Compound	Symmetry	System	Functional	Remark	Result	observed
K₂TcO₂F₄	C2/m	-	r2SCAN	-	formation energy per atom -2.4 eV per atom	-
TiPt2Al	P4/mmm	-1% biaxial strain in the (001) plane	SCAN	-	V/N 14 A^3/atom	-
BaAu₂	P6/mmm	-	r2SCAN	-	V/N 28 A^3/atom	volume = 27.44 Å³/atom (diffraction)
Ca₅Ga₆O₁₄	Cmc2₁	Ca on the Ga site, 8b site (0.24, 0.1, 0.27), under growth conditions most favorable to the defect	r2SCAN with HSE06 band edges	further charges may be stable	defect formation energy of the 0 charge state for EF at the valence band edge 2.57 eV; defect formation energy of the -1 charge state for EF at the valence band edge 4.13 eV	-
Cu2MgTiSe4	I-42m	-	r2SCAN	-	formation energy relative to the convex hull 73 meV atom⁻¹; cohesion energy 3.90 eV per atom; ρ 4.69 g/cm^3	-
PbAuF₅	C2/c	-	r2SCAN+rVV10	-	valence band DOS mass 4.9 m_0; effective density of states in the valence band at 300 K 2.7e+20 cm^-3; energy separation between the two highest valence bands 0.91 eV	-
wolframite-type gallium orthotantalate	-	-	MACE-MPA-0 (machine-learned potential)	-	VRH shear modulus G 81.20 GPa; isotropic Young's modulus in the Voigt–Reuss–Hill (VRH) scheme 212.6 GPa; VRH Poisson's ratio 0.309	-
ZnSnSb2	I-42d	Zn on Sn's site, in the growth that favours it most	r2SCAN+rVV10 with HSE06 band edges	further charges may be stable	defect formation energy of the 0 charge state for EF at the valence band edge 0.67 eV; defect formation energy of the -1 charge state for EF at the valence band edge 0.69 eV; defect formation energy of the -2 charge state for EF at the valence band edge 0.76 eV	-